{"formula": "NiBi₄Te₃", "sg": "R3m, rhombohedral", "xc": "r2SCAN+rVV10", "density [g/cm³]": 8.75, "energy above competing phases [meV/atom]": 136, "cohesive energy [eV/atom]": 2.87, "states at Fermi level [per eV per atom]": 0.035}
{"formula": "C₁₁H₂₀N₂O", "sg": "P2₁, monoclinic", "xc": "r2SCAN+rVV10", "electron mass (along b) [m_e]": 1.2, "electron mass (along c) [m_e]": 2.0, "electron mass (normal to the bc plane) [m_e]": 4.5}
{"formula": "cubic STO(110) slab", "sg": "Pm-3m, cubic", "case": "top layer half a layer of O, then SrTiO, from the bulk band edges", "xc": "DFT-r2SCAN", "surface ionization energy [eV]": 6.4, "observed": "SrTiO3 (cubic perovskite, Pm-3m): surface ionisation energy 7.5 eV ((001) face, photoelectron spectroscopy)"}
{"formula": "ReO3-type uranium(VI) oxide", "case": "interstitial oxygen", "xc": "r2SCAN with HSE06 band edges", "remark": "The perfect crystal gains by a distortion that a defect or a carrier set off in another calculation, so it is probably unstable at 0 K, and these numbers are for the undistorted form", "zero phonon line (electron capture at charge +1) [eV]": 2.15, "relaxation energy (electron capture at charge +1) [eV]": 0.97, "mean phonon energy (electron capture at charge +1) [meV]": 72, "classical barrier to nonradiative capture (electron capture at charge +1) [eV]": 0.36, "emission peak if radiative (electron capture at charge +1) [eV]": 1.18, "emission width at 300 K (electron capture at charge +1) [eV]": 0.66}
{"formula": "Ag2Cd3P10", "sg": "R3m", "case": "Se on P's site, site 9b at 0.18 0.82 0.24", "xc": "r2SCAN with HSE06 band edges", "transition level above valence band (+1/0) [eV]": 1.23, "transition level below conduction band (+1/0) [eV]": 0.29, "transition level above valence band (0/-1) [eV]": 1.32, "transition level below conduction band (0/-1) [eV]": 0.21}
{"formula": "Ti2Ru5AlB2", "sg": "P4/mbm", "xc": "DFT-r2SCAN", "shear modulus [GPa]": 136, "Young's modulus [GPa]": 347, "Poisson ratio": 0.27, "density [g/cm³]": 8.68, "hydrostatic bulk modulus [GPa]": 257, "universal anisotropy index": 0.06}
{"formula": "Zn₇Mg₁₂Ba₂", "sg": "P-6, hexagonal", "xc": "DFT-r2SCAN", "plasma frequency [eV]": 3.85, "rms Fermi velocity [×10⁵ m/s]": 5.74, "resistivity times mean free path [×10⁻¹⁶ Ω m²]": 20.3, "lowest plasma frequency [eV]": 3.01, "highest plasma frequency [eV]": 5.12, "resistivity times mean free path along best axis [×10⁻¹⁶ Ω m²]": 11.8}
{"formula": "ordered Ba₀.₂₅Sr₀.₂₅Ca₀.₅", "sg": "Cmcm, orthorhombic", "xc": "DFT-r2SCAN", "bulk modulus [GPa]": 13}
{"formula": "stannite HgCu₂GeTe₄", "sg": "I-42m, tetragonal", "xc": "r2SCAN+rVV10", "field gradient Vzz (Te) [×10²¹ V/m²]": 40.7, "field gradient's asymmetry (Te)": 0.58}
{"formula": "Sr2Sb2O2S3", "sg": "C2/m", "case": "(001) surface, ending in half a plane of S over Sb, from the bulk band edges", "xc": "DFT-HSE06", "surface electron affinity [eV]": 3.7}
{"formula": "AuHf₃", "sg": "P4/mmm, tetragonal", "xc": "RPA@r2SCAN", "formation energy [eV per atom]": -0.3}
{"formula": "YbK₂Cl₄", "sg": "I4/mmm, tetragonal", "xc": "DFT-PBEsol", "remark": "without LO-TO splitting", "highest zone-center phonon frequency [cm⁻¹]": 268}
{"formula": "Ba3CeRu2O9", "sg": "P63/mmc", "xc": "DFT-r2SCAN", "distance to the next valence band of its spin [eV]": 0.00}
{"formula": "sodium ditellurite", "sg": "C2/c, monoclinic", "case": "interstitial hydrogen atom, in the growth that favours it most", "xc": "r2SCAN with HSE06 band edges", "remark": "further charges may be stable", "formation energy with Fermi level at valence band top (charge +1) [eV]": -1.20, "formation energy with Fermi level at valence band top (charge 0) [eV]": 1.79, "formation energy with Fermi level at valence band top (charge -1) [eV]": 4.75}
{"formula": "Fe₃Mn₃Li₄Sb₂O₁₆", "sg": "P1, triclinic", "xc": "HSE06, on the structure from r2SCAN+U, of the electrons alone, at long wavelengths", "birefringence": 0.104, "refractive index": 2.084}
{"formula": "Pd₈Fe₃", "sg": "C2/m, monoclinic", "xc": "DFT-r2SCAN", "volume [Å³ per atom]": 14}